1. ScGe2SbTe5 [P3m1], +2% biaxial strain in the (0001) plane: HSE06 hybrid DFT computed electronic band gap 0.61 eV
2. strontium tin oxide [C2/c, #15]: HSE06 hybrid DFT computed electronic band gap 4.01 eV [measured: SrSnO3 (Pnma): band gap 4.1 eV]
3. NiIr5 [Cmmm, #65]: OFR2 computed electronic band gap 0.00 eV
4. Y3ZnN [Pm-3m, #221], at the lattice parameters of MgY3N: HSE06 hybrid DFT computed electronic band gap 0.00 eV
5. GaZnNO [Pca21, #29]: AM05 computed electronic band gap 1.36 eV
6. ZnMgS2 [P-4m2, #115], (001)-plane biaxial strain: +2%, cell clamped out of plane: HSE06 hybrid DFT computed electronic band gap 3.48 eV
7. Ru2Si [Fm-3m, #225]: AM05 computed electronic band gap 0.00 eV
8. InPtRhSc, film with its surfaces parallel to the (100) planes, approximately 11 Å thick: r2SCAN meta-GGA computed electronic band gap 0.00 eV
9. Zr4CN2 [I-4m2, #119]: HSE06 hybrid DFT computed electronic band gap 0.00 eV
10. stillwellite-type lead borophosphate: HSE06 hybrid DFT computed electronic band gap 6.06 eV
11. VTa2S6 [Cm, #8]: HSE06 hybrid DFT computed electronic band gap 1.05 eV
12. Al3RhTa2 [P63/mmc, #194]: HSE06 hybrid DFT computed electronic band gap 0.00 eV
13. Sn2VHfS8 [P3m1, #156], non-spin-polarized: HSE06+D3(BJ) computed electronic band gap 0.00 eV
14. NiCo2W [P4/mmm, #123]: SOGGA computed electronic band gap 0.00 eV
15. La2Te5 [Cmcm, #63]: r2SCAN+rVV10 computed electronic band gap 0.00 eV
16. Rb4FrI5 [R-3m, #166]: HSE06 hybrid DFT computed electronic band gap 4.78 eV